At the DFT (r2SCAN) level, In5RhU (No. 123) shows an elastic constant C11 of 148 GPa, an elastic constant C12 of 45.4 GPa, an elastic constant C13 of 54.1 GPa, an elastic constant C33 of 146 GPa, an elastic constant C44 of 47.4 GPa and an elastic constant C66 of 41.4 GPa. At the hybrid DFT (HSE06) level, Sr substituting for La in La2PdO2 (I4/mmm) (1 in 10) shows a substitutional energy of 1.40 eV. According to DFT (r2SCAN), H4Rb2Si (No. 11) has a valence-band separation Ev1 − Ev2 of 0.00 eV. According to r2SCAN with HSE06 band edges, the H interstitial (H_i) in B2BaO6Zr (No. 148) (in the growth regime where the defect forms most readily) has an energy of formation for net charge +1 with the electron chemical potential at the VBM of -1.81 eV and an energy of formation for net charge -1 with the electron chemical potential at the VBM of 5.34 eV. According to hybrid DFT (HSE06), electrons trapped by the film itself in a-LaAlO3 (site average) (remark: this method missed its lab check; a learned potential made the glass) has an Et − EV, vertical transition -1 → 0 of 3.67 eV, a vertical transition level (-1 → 0), depth below the conduction band minimum of 1.59 eV, an Et − EV, vertical transition -2 → -1 of 3.92 eV and a vertical transition level (-2 → -1), depth below the conduction band minimum of 1.35 eV. At the r2SCAN+rVV10 level, Mg2N8Si5 (No. 9) shows an incompressibility of 166 GPa. According to DFT (PBEsol), Zr2TaRu6Al3 (Cmmm) has a wavenumber of the lowest-lying optical phonon at the Brillouin zone centre (negative if imaginary) of 108.7 cm⁻¹. At the DFT (r2SCAN) level, AlGa4Mn (No. 140) shows a DOS at EF of 0.41 per eV per atom. According to DFT (r2SCAN), Pt3Rh3Sn2 (No. 47) has a Rh 4d PDOS at EF (states/eV/Rh atom) of 0.94, a Pt 5d PDOS at EF (states/eV/Pt atom) of 0.46, a Sn 5s PDOS at EF (states/eV/Sn atom) of 0.16 and a Sn 5p PDOS at EF (states/eV/Sn atom) of 0.076. At the r2SCAN with HSE06 band edges level, a native Bi interstitial (Bi_i) in α-Bi2Mo3O12 (in the growth regime where the defect forms most readily) (remark: further charges may be stable) shows an energy of formation for net charge +3 with the electron chemical potential at the VBM of -6.33 eV, an energy of formation for net charge +2 with the electron chemical potential at the VBM of -3.63 eV and an energy of formation for net charge +1 with the electron chemical potential at the VBM of -0.31 eV. According to DFT (PBEsol), AlHgIS (No. 156) (remark: doubtful: it relaxed to a cell whose proportions differ from the given one's by over 8%) has a calculated energy band gap of 0.60 eV. According to HSE12, AgAl2ClO3 (No. 8) (remark: doubtful) has a directionally averaged hole effective mass (harmonic mean) of 1.255 m_e. At the DFT (r2SCAN) level, AgH4K3 (No. 44) shows an energy above the hull (EAH) of 76 meV atom⁻¹, an E_coh of 2.00 eV atom⁻¹ and a density ρ of 2.44 g/cm3. According to HSE06 + SOC, As4CdMgSn2 (No. 82) has an intrinsic σ/τ at 600 K of 0.0012 ×10¹⁸ per Ω m s and an intrinsic σ/τ at 900 K of 0.032 ×10¹⁸ per Ω m s. At the DFT (r2SCAN) level, Ge2La4Sb (No. 122) shows a magnetic moment of 0.08 μB per atom. According to r2SCAN with HSE06 band edges, a missing Ba atom (v_Ba) in BaMo3O10 (No. 14) (in the growth regime where the defect forms most readily) has an energy of formation for net charge +4 with the electron chemical potential at the VBM of -2.02 eV, an energy of formation for net charge +3 with the electron chemical potential at the VBM of -1.52 eV, an energy of formation for net charge +2 with the electron chemical potential at the VBM of -0.24 eV, an energy of formation for net charge +1 with the electron chemical potential at the VBM of 1.77 eV, an energy of formation for net charge 0 with the electron chemical potential at the VBM of 3.71 eV and an energy of formation for net charge -2 with the electron chemical potential at the VBM of 6.58 eV. According to r2SCAN+D4, As2Ge2La5 (No. 164) has a calculated energy band gap of 0.00 eV. According to r2SCAN+rVV10, Br2Cu2P8Se3 (No. 57) has an atomic volume of 24.1 Å^3/atom. In experiments on Br2Cu2P8Se3 (Pbcm), the volume is 24.20 Å³/atom (diffraction). At the r2SCAN shifted to the HSE06 gap level, BiF6Y (No. 225) shows a photon energy at which the direct absorption coefficient reaches 10 μm⁻¹ of 7.13 eV, an absorption coefficient at 589 nm from direct transitions of 0.00 per μm and a maximum theoretical PV efficiency for a 0.5-micrometer-thick absorber (direct absorption only) of 0.0 %. At the DFT (r2SCAN) level, O2Pr2Se (No. 164) shows a dimensionless Fröhlich coupling strength for electrons of 1.61, an e⁻ polaron binding energy of 80 meV, a polaron effective mass m*p (electron) of 0.84 m_e, a dimensionless Fröhlich hole–phonon coupling constant of 2.04, a hole polaron stabilization energy of 103 meV and an effective mass of the hole polaron of 1.5 m_e. At the hybrid DFT (HSE06) level, Pm replacing Cd (Pm_Cd) in Ag2CdGeS4 (No. 31) (remark: further charges may be stable; 4f levels left out) shows a donor level (0/+1) above Ev of 1.73 eV and a donor level (0/+1) below Ec of 0.03 eV. According to r2SCAN + SOC, n-type conduction in MoSSe (No. 164) (remark: The undoped crystal's own electrons and holes change the coefficient by 10 μV/K or more up to 10¹⁹ per cm³ at 900 K, and the second set's often at heavier doping and lower temperature too. Those values hang on the gap, and on giving electrons and holes the same relaxation time. r2SCAN usually makes a gap too narrow. HSE06 gives these bands a gap of 1.26 eV) has a S at carrier concentration 1e+18 cm⁻³ and T = 600 K of -703 uV/K, a S at carrier concentration 1e+19 cm⁻³ and T = 600 K of -507 uV/K, a S at carrier concentration 1e+20 cm⁻³ and T = 600 K of -313 uV/K and a S at carrier concentration 1e+21 cm⁻³ and T = 600 K of -142 uV/K. According to GW (G₀W₀@r2SCAN), low-temperature monoclinic BaBiO3 (No. 14) has a calculated direct gap Eg^dir of 1.84 eV, a QP weight at the VBM of 0.73, a spectral weight of the quasiparticle peak at the CBM of 0.75, a calculated band gap in the presence of spin-orbit coupling of 0.68 eV and a calculated Eg^dir (with SOC) of 1.78 eV. At the MACE-MPA-0 (machine-learned potential) level, CGe2Si7 (No. 44) shows a wavenumber of the lowest-lying optical phonon at the Brillouin zone centre (negative if imaginary) of 85.24 cm⁻¹.